First-principles data

| Crystal | Space group | Case | Functional | Remark | Result | experimental value |
|---|---|---|---|---|---|---|
| PtCuZn$_2$ | P4/mmm | - | DFT-r2SCAN | - | ΔH$_f$ -0.39 eV per atom | - |
| MgHfWO$_6$ | P4$_2$nm | - | DFT-r2SCAN | - | most intense Raman peak 867 1/cm; percent area of the most intense Raman band 31; Raman scattering efficiency S of the strongest mode 250 ×10⁻⁹ per cm per sr; total Raman scattering efficiency 800 ×10⁻⁹ per cm per sr; average ion-clamped dielectric constant 4.74 | - |
| YNi$_2$Si$_2$ | P4/nmm | - | DFT-r2SCAN | - | −ΔE for reaction with Mg(s) 0.00 eV per Mg atom; weight gain in the first step of magnesium uptake 0.0 % | - |
| ordered Hf$_{0.5}$Zr$_{0.5}$O$_2$ | Pc | Al–Sc defect pair (AlZr–ScHf), ordered arrangement of the alloy atoms | PBE0 | Al_Zr–Sc_Hf(+2) can rearrange into a lower defect; the host may rearrange around Al_Zr–Sc_Hf(+2); the host may rearrange around Al_Zr–Sc_Hf(0); Al_Zr–Sc_Hf can rearrange into a lower defect | ε(+2/0) − E$_v$ 0.82 eV | - |
| Ba$_3$Al$_2$Sn$_2$ | Immm | - | DFT-r2SCAN | - | mean atomic volume 36.1 Å³/atom | volume = 35.41 Å³/atom (diffraction) |
| ScIr$_5$Ga$_4$ | P4/mmm | - | DFT-r2SCAN | - | Sc 3d orbital occupancy per atom 1.8; mean energy of the filled scandium 3d states measured from the Fermi level -2.35 eV; Ir 5d orbital occupancy per atom 8.1; mean energy of the filled iridium 5d states measured from the Fermi level -3.13 eV; Ga 4s orbital occupancy per atom 1.0; mean energy of the filled gallium 4s states measured from the Fermi level -8.37 eV | - |
| SrAg$_6$Sb$_2$ | P4/mmm | - | DFT-r2SCAN | - | Re(ε) at 633 nm -4.0; imaginary part of the dielectric constant at a wavelength of 633 nm 8.5 | - |
| Ni$_4$SnAs$_3$ | Imm2 | - | DFT-r2SCAN | - | incompressibility 143 GPa | - |
| SrZn$_2$Al$_2$ | - | slab cut parallel to the (100) plane, about 8 Å thick, orientation given in the ordered crystal's axes, with indium in place of the outermost aluminum | DFT (LDA) | doubtful | average DOS within approximately ±0.2 eV of the Fermi level 0.552 states/eV per atom | - |
| Tl$_2$Ag$_2$F$_7$ | Cmmm | - | DFT-r2SCAN | - | mean atomic volume 15.2 Å³/atom | - |
| LiMn(CO$_3$)$_2$ | P$\bar{1}$ | - | r²SCAN+U | - | Mn 3d orbital occupancy per atom 4.9; barycentre of the filled part of the Mn 3d band referenced to the valence band edge E$_v$ -3.60 eV; C 2p orbital occupancy per atom 1.4; barycentre of the filled part of the C 2p band referenced to the valence band edge E$_v$ -6.71 eV; O 2p orbital occupancy per atom 4.8; barycentre of the filled part of the O 2p band referenced to the valence band edge E$_v$ -3.89 eV | - |
| orthorhombic strontium cobalt tantalum oxide Sr3CoTaO7 | Fmm2 | - | r²SCAN+U | - | Co 3d orbital occupancy per atom 6.8; barycentre of the filled part of the Co 3d band referenced to the valence band edge E$_v$ -4.89 eV; Ta 5d orbital occupancy per atom 2.4; barycentre of the filled part of the Ta 5d band referenced to the valence band edge E$_v$ -5.41 eV; O 2p orbital occupancy per atom 5.1; barycentre of the filled part of the O 2p band referenced to the valence band edge E$_v$ -3.11 eV | - |